hexagonal actinium fluoride AcF3 in P6_3/m, no. 176 by r2SCAN → bulk elastic modulus 46 GPa
tetragonal manganese palladium telluride MnPdTe in P4/nmm, no. 129 by r2SCAN+rVV10 → bulk elastic modulus 82 GPa
tetragonal K2HCl in P4/mmm, no. 123 by PBEsol → bulk elastic modulus 18 GPa
hcp Ru by PET-OMAD-S (machine-learned potential) → bulk elastic modulus 326 GPa; vs observed: bulk modulus 320.8 GPa (hcp)
cubic Mo-W compound Mo3W in Fm-3m, no. 225 by PBEsol → bulk elastic modulus 292 GPa
FeSi-type RuSi in P2_13, no. 198 by PBEsol → bulk elastic modulus 230 GPa
tetragonal Cs-Pd-Sn compound CsPdSn4 in I4/mcm, no. 140 by r2SCAN → bulk elastic modulus 23 GPa
B1 NaF, pressurized to 1.5 GPa by PBEsol → bulk elastic modulus 57 GPa; vs observed: NaF (Fm-3m) at ambient pressure: bulk modulus 48.5 GPa
delafossite CuGaO2, pressurized to 10 GPa by PET-OMAD-S (machine-learned potential) → bulk elastic modulus 206 GPa; vs observed: CuGaO2 (delafossite, R-3m) at ambient pressure: bulk modulus 202 GPa (powder)
rock-salt ZnO in Fm-3m, no. 225, pressurized to 12 GPa by PBEsol → bulk elastic modulus 244 GPa; vs observed: ZnO (Fm-3m) at ambient pressure: bulk modulus 191 GPa (powder, 300 K, X-ray P-V-T Birch-Murnaghan fit)
tetragonal rubidium silver barium telluride RbAg2BaTe4 in I4mm, no. 107 by r2SCAN → bulk elastic modulus 30 GPa
rhombohedral sodium bismuth indium oxide NaBi2InO6 in R3, no. 146 by r2SCAN → bulk elastic modulus 102 GPa
α-Hf by PBEsol → bulk elastic modulus 115 GPa; vs observed: bulk modulus 109 GPa (hcp, polycrystal, 298 K)
cubic lutetium sulfide LuS in Fm-3m, no. 225, with the lattice vectors of LaS by PBEsol → bulk elastic modulus 20 GPa
fluorite CdF2 in Fm-3m, no. 225 by LDA → bulk elastic modulus 127 GPa; vs observed: bulk modulus 105.4 GPa (adiabatic)
Ba2Rh9In7 in P6mm, no spin by r2SCAN → bulk elastic modulus 99 GPa
Pb2ZnTe3 in P-3m1 by PBEsol → bulk elastic modulus 49 GPa
hexagonal Zr-Co-Tl compound Zr6CoTl2 in P-62m, no. 189 by r2SCAN → bulk elastic modulus 106 GPa
tetragonal titanium tantalum germanide TiTaGe2 in P4mm, no. 99 by PBEsol → bulk elastic modulus 148 GPa
AlGaSb2 in P-4m2 by PET-OMAD-S (machine-learned potential) → bulk elastic modulus 48 GPa
Hg3PbF8 in Pm-3m by LDA → bulk elastic modulus 113 GPa
monoclinic nickel aluminum chromium oxide NiAlCrO4 in P2/c, no. 13 by r2SCAN+U → bulk elastic modulus 221 GPa
trigonal AlB2N2P in P3m1, no. 156 by PBEsol → bulk elastic modulus 202 GPa
orthorhombic indium aluminum antimonide In2AlSb3 in Imm2, no. 44 by PET-OMAD-S (machine-learned potential) → bulk elastic modulus 45 GPa